Simulation summary

We ran DFT (r2SCAN) on hexagonal Li₂IrN (space group #191) and found that its net magnetic moment μ is 0.00 μB per atom. When LaRhGeO (space group P4/nmm) is calculated with DFT (r2SCAN), the ΔHf is -2.06 eV atom⁻¹. We ran MACE-MPA-0 (machine-learned potential) on tetragonal titanium orthosilicate (TiSiO₄) (space group #119) and found that its lowest zone-center optical phonon frequency (negative if imaginary) is -58.01 cm⁻¹. We ran MACE-MPA-0 (machine-learned potential) on a 2D form of monoclinic BiSbTe₃ (space group #10) (1L) (remark: doubtful: it includes the strain energy of another functional's geometry) and found that its cleavage energy Ecl is 0.04 J/m^2. When Zr (P63/mmc) at ambient pressure is measured, the volume is 23.28 Å³/atom (diffraction). We ran DFT-PBEsol on hexagonal close-packed zirconium (under 4 GPa pressure) and found that its atomic volume is 21.6 Å³/atom. We ran DFT-PBEsol on cubic perovskite rubidium calcium bromide and found that its electron effective mass is 0.35 m_e. We ran PET-OMAD-S (machine-learned potential) on tetragonal Ag₂InGaTe₄ (space group #82) and found that its atomic volume is 31.6 Å³/atom. When LaTl3 (Pm-3m) is measured, the formation enthalpy is -181 kJ/mol, or -0.468 eV/atom (AuCu3 type, 298 K, calorimetry). We ran the RPA on formation and cohesion (on PBEsol's orbitals) on L12 LaTl3 (space group Pm-3m) and found that its compound formation energy from RPA total energies is -0.39 eV atom⁻¹. Experimentally, unstrained Mg2Si (Fm-3m) has a volume of 21.34 Å³/atom (diffraction). We ran PW91 on cubic magnesium silicide ([001] axis strained uniaxially by +1.5%) and found that its atomic volume is 21.6 Å³/atom. When Ag2Fe2SeS3 (space group P21) is calculated with DFT (r2SCAN), the ΔHf is -0.41 eV atom⁻¹. When CuH4BO4Cl (P4/n) is measured, the volume is 9.67 Å³/atom (diffraction). When bandylite (CuH₄BO₄Cl) is calculated with r2SCAN+rVV10, the atomic volume is 9.4 Å³/atom. We ran PET-OMat-S (machine-learned potential) on cubic HfPtSi (space group #216) and found that its Voigt–Reuss–Hill shear modulus is 74.32 GPa, its isotropic Young's modulus in the Voigt–Reuss–Hill (VRH) scheme is 195.7 GPa, its C11 is 260.6 GPa, its C12 is 136.2 GPa, its C44 is 83.73 GPa and its νH is 0.317. We ran DFT-PBEsol on hexagonal KPt₂Te₂ (space group #194) and found that its square-wire resistivity ρ (w = 8 nm, T = 300 K) is 39.5 micro-ohm cm. When a 2D form of rhombohedral ordered InSe₀.₅S₀.₅ (space group #160) (4-layer) is calculated with PET-OMat-S+D3(BJ) (machine-learned potential), the cleavage energy Ecl is 0.31 J/m^2. When trigonal InAl₂N₃ (space group #156) is calculated with DFT-PBEsol (remark: without LO-TO splitting), the highest Γ-point phonon frequency is 779 cm⁻¹. When Sn4Ge3Si5 (space group Cm) is calculated with GFN1-xTB (tight binding), the atomic volume is 26.9 Å³/atom. We ran hybrid DFT (HSE06) on rhombohedral lead indium tantalate (Pb₂InTaO₆) (space group #146) and found that its atomic volume is 13.9 Å³/atom. When cubic TaGa₃ (space group #221) is calculated with DFT-PBEsol (remark: doubtful), the average band velocity magnitude at EF is 5.077 10⁵ m/s. When tetragonal PdTl₂ (space group #140) is calculated with r2SCAN+rVV10, from the optical spectrum, the intraband plasma energy ħω_p is 5.27 eV. When monoclinic AgMn₂O₄ (space group #15) is calculated with DFT (r2SCAN), the atomic volume is 11.3 Å³/atom. When orthorhombic K₃Ni₂F₈ (space group #38) is calculated with r2SCAN+U, the atomic volume is 13.9 Å³/atom. We ran PET-MAD-S 1.6 (machine-learned potential) on trigonal SrCd₂As₂ (space group #164) ([11̄00] axis strained uniaxially by +1%) and found that its lowest zone-center optical phonon frequency (negative if imaginary) is 60.94 cm⁻¹. We ran PBEsol+DMFT at 600 K with no U on the anions, paramagnetic on FeN (space group F-43m) (double counting: following, kelvin: 600) and found that its energy gap from paramagnetic DMFT is 0.0 eV, its mass renormalisation factor within DMFT is 1.7, its DMFT Sommerfeld coefficient per mole of formula units is 6.3 mJ/(mol K²), its maximum persistent local moment μ_loc (one Cartesian component, paramagnetic DMFT) is 0.6 μB and its largest unscreened (instantaneous) local moment along one axis within DMFT is 2.02 μB. In the lab, GaAs (F-43m) shows a Poisson's ratio of 0.29 (sphalerite), a Knoop hardness of 7.35 GPa (Knoop microindentation), a longitudinal speed of sound of 5.24 km/s, a transverse speed of sound of 3.35 km/s (300 K) and a Debye temperature of 360 K (zinc blende, calorimetric). When zinc-blende gallium arsenide (space group #216) is calculated with DFT-PBEsol, the νH is 0.245, the Vickers hardness predicted by an empirical model is 6.487 GPa, the longitudinal sound velocity vl (polycrystalline) is 4.904 km/s, the shear sound speed (polycrystalline) is 2.850 km/s and the Debye temperature from elastic wave velocities is 332.5 K. We ran r2SCAN+rVV10 on tetragonal TlCu₂Se₂ (space group #139) and found that its net magnetic moment μ is 0.00 μB per atom. As measured, NaNbO3 (Pbcm) has a band gap of 3.4 eV (photoconductivity). When ilmenite sodium niobate is calculated with hybrid DFT (HSE06), the calculated band gap is 5.58 eV. We ran r2SCAN+rVV10 on monoclinic YZrI₆ (space group #10) and found that its ΔHf is -1.34 eV atom⁻¹. We ran phonons alone in r2SCAN, at 300 K on orthorhombic Pt₂InSb (space group #51) and found that its electronic mean free path ℓ at T = 300 K calculated with r²SCAN is 12.4 nm. When orthorhombic strontium zirconium selenide (SrZrSe₃) (space group #62) (compare: elements) is calculated with DFT-PBE, the equilibrium volume V0 (GGA-PBE) is 26.40 Å³/atom and the PBE formation energy is -1.617 eV atom⁻¹. We ran DFT-PBE on triclinic Be₅Ge₃Si₂N₁₀ (space group #1) and found that its atomic volume is 9.1 Å³/atom. When triclinic Na₂Mn₃O₇ (space group #2) is calculated with r2SCAN+rVV10, the bulk modulus B is 95 GPa. We ran PBE+SOC on antifluorite Li2Se (space group Fm-3m) (+0.5% biaxial strain in the (001) plane) and found that its direction-averaged hole mass mh (harmonic mean) is 0.564 m_e.